DFT results

Compound & Symmetry & System & Method & Volume per atom [A^3/atom] & observed \\
\hline
orthorhombic CuSiO$_{3}$ & Pmma & - & r2SCAN+U & 13 & CuSiO3 (R-3): volume = 15.50 Å³/atom (diffraction) \\
orthorhombic RhSr$_{2}$CdO$_{5}$ & Immm & biaxially strained by -0.75% in the (001) plane & GGA-PBEsol & 14 & - \\
SrCoO2 & Pca21 & - & r²SCAN & 15 & - \\
cubic Ba$_{4}$SO$_{3}$ & P$\bar{4}$3m & - & HSE & 29 & - \\
Mg3Fe2O7 & Cmc21 & - & r2SCAN+U & 10 & - \\
CoRu2Cu & P4/mmm & - & r2SCAN-L & 13 & - \\
B19 MoRh & Pmma & - & optPBE-vdW & 15 & - \\
tetragonal Ga$_{2}$Sr$_{3}$O$_{6}$ & I4/mmm & - & HSEsol & 13 & - \\
trigonal GeSb$_{4}$Se$_{7}$ & P$\bar{3}$m1 & - & HSE06+D3 & 25 & - \\
tetragonal MnCs$_{2}$Br$_{5}$ & P4/mmm & - & r2SCAN+U+rVV10 & 37 & - \\
orthorhombic OsRe & Pmma & - & GGA-PBEsol & 14 & - \\
orthorhombic Cu$_{4}$Sc$_{3}$Ge$_{4}$ & Immm & - & GGA-PBEsol & 15 & - \\